compound, space group, case, functional, remark, result, experimental value
KPt2Be2, I4/mmm, -, r²SCAN, -, crystallographic density Dx 7.55 g/cm3; E_hull (compound itself excluded from the hull) 183 meV/atom; crystal binding energy relative to isolated atoms 4.39 eV/atom; Fermi-level density of states 0.21 per eV per atom, -
ZrTiP2Cl2, Pmm2, "sheet, 2 layers", LDA, -, density of states N(E) averaged over approximately EF ± 0.2 eV 0.164 states/eV per atom, -
LiNO3, R-3c, +2.4% biaxial strain in the (0001) plane, PBE+D4, -, volume per atom 10.2 Å³/atom, -
MgHfO3, R-3, -, PBE0, -, theoretical band gap Eg 7.53 eV, -
HfSi, Cmcm, -, r²SCAN, -, magnetization M 0.00 μB per atom, -
Ba3CrO5, I4/mcm, -, GGA-PBE, -, maximum magnetic moment on an individual atom 1.40 μB; magnetization 0.00 T; energy by which FM order is favored over the best competing order -3 meV per magnetic atom, -
ScFeSi, Pnma, no spin, r²SCAN, -, theoretical band gap Eg 0.00 eV, -
KNbV2O8, R-3, no spin, r²SCAN, -, bulk modulus 18 GPa, -
AgThTeF3, R3m, -, r²SCAN, -, volume per atom 23.3 Å³/atom, -
Sn3PbSe4, Pm-3m, -, GGA-PBEsol, -, GH 30.32 GPa; E_Hill 77.28 GPa; highest phonon frequency at q = 0 for the cell used in the calculation 110.8 cm⁻¹; mixing enthalpy with respect to Fm-3m PbSe and Fm-3m SnSe 5.819 meV/atom; Poisson's ratio from the Hill-averaged bulk and shear moduli 0.274; longitudinal sound speed in the polycrystalline material 3.784 km/s, -
ScNiAl5Si, R3m, -, r²SCAN, -, crystallographic density Dx 3.11 g/cm3; crystal binding energy relative to isolated atoms 4.20 eV/atom; Fermi-level density of states 0.34 per eV per atom, -
BaMo2P2, I4/mmm, -, GGA-PBE, -, crystallographic density Dx 6.18 g/cm3; E_hull (compound itself excluded from the hull) 43 meV/atom; crystal binding energy relative to isolated atoms 4.97 eV/atom; Fermi-level density of states 0.65 per eV per atom, -
HfCoSi, F-43m, -, r2SCAN+rVV10, -, density of states N(E) averaged over approximately EF ± 0.2 eV 0.860 states/eV per atom; mean Fermi velocity ⟨vF⟩ 2.353 10⁵ m/s; DOS spin polarization near EF -73.55 %; largest local magnetic moment (spin contribution) 0.692 μB, -
ZnSe, -, +1.6% biaxial strain in the (001) plane, GGA-PBE, -, lowest zone-center optical phonon frequency (negative if imaginary) 204.1 cm⁻¹, -
"AlSb:Zn ([Zn] = 10^19 cm⁻³, growth temperature 700 °C, anion share 0.6)", -, -, HSE (33% exact exchange) defect energies in mass action, -, log10 of the p-type carrier density in 1/cm³ 19.00; solute supersaturation Δμ -0.414 eV, -
CdSnSiO5, C2/c, -, r²SCAN, -, electron band mass 0.34 m_e, -
Ca2MgGe2O7, P-421m, -, r²SCAN, -, crystallographic density Dx 3.67 g/cm3; E_hull (compound itself excluded from the hull) 54 meV/atom; crystal binding energy relative to isolated atoms 5.37 eV/atom, -
GdCuSi, P63/mmc, -, r²SCAN, -, elastic shear modulus 45 GPa, -
LiMnS2, I41/amd, -, r²SCAN, -, volume per atom 16.3 Å³/atom, -
RaPbF4, P4/nmm, -, r2SCAN+rVV10, -, magnetization M 0.00 μB per atom, -
CsKV2Cl6, Pmmn, -, r2SCAN+rVV10, -, crystallographic density Dx 3.20 g/cm3; E_hull (compound itself excluded from the hull) 1 meV/atom; crystal binding energy relative to isolated atoms 3.99 eV/atom, -
Hf4Al3, P6/mmm, -, "r2SCAN, Reuss's bound at 300 K", -, Reuss bulk modulus KR at 300 K (r2SCAN) 118.9 GPa, -
TiGe2O6, C2, "(001) surface plane, 5.9 Å film", revTPSS, doubtful: it includes the strain energy of another functional's geometry, surface energy 1.50 J/m^2, -
PtAuSn2, P-3m1, -, GGA-PBE, -, lowest zone-center optical phonon frequency (negative if imaginary) 50.94 cm⁻¹, -
Ti2WSi2Ge4, C2, -, LDA, -, density of states N(E) averaged over approximately EF ± 0.2 eV 0.307 states/eV per atom, -
rock salt ZrN, -, -, GGA-PBEsol, -, density of states N(E) averaged over approximately EF ± 0.2 eV 0.328 states/eV per atom; mean Fermi velocity ⟨vF⟩ 10.30 10⁵ m/s; intraband plasma frequency ωp (isotropic average) 8.931 eV; directionally averaged resistivity–mean free path product 6.536 10⁻¹⁶ Ω m², "ZrN (Fm-3m): plasma energy = 7.66 eV (film, 295 K, Drude-Lorentz fit to published optical spectra)"
OsP3, P21/c, -, r²SCAN, -, magnetization M 0.00 μB per atom, -
ThZr2GeO8, I-42m, -, "an independent-particle absorption spectrum (r2SCAN, shifted to HSE06's gap)", -, absorption coefficient at 589 nm 0.00 per μm; optical birefringence at 589 nm 0.092; theoretical blueshift of the optical absorption onset from the electronic band gap 0.45 eV, -
NaBi2H2I, P-3m1, -, r²SCAN, -, crystallographic density Dx 5.53 g/cm3; E_hull (compound itself excluded from the hull) 396 meV/atom; crystal binding energy relative to isolated atoms 2.03 eV/atom; Fermi-level density of states 0.02 per eV per atom, -
Sr4MnO5, P-1, -, r2SCAN+U, -, formation enthalpy -2.72 eV/atom, -
InAlP2, P-4m2, -, GGA-PBEsol, -, GH 37.95 GPa; E_Hill 97.67 GPa; elastic stiffness constant C11 136.1 GPa; elastic stiffness constant C12 35.64 GPa; elastic stiffness constant C13 59.37 GPa, -
Ba3SrLu2Bi2O12, P-4m2, -, r²SCAN, -, volume per atom 15.4 Å³/atom, -